Tables give the ionization potential of Cm as 5.99 eV. Yttrium (Y)'s ionization potential is 6.22 eV. For neptunium (Np), the ionization potential is 6.27 eV. The ionization potential of cesium (Cs) is 3.89 eV. The ionization potential of the Lr atom is 4.96 eV. Thulium (Tm)'s ionization potential is 6.18 eV.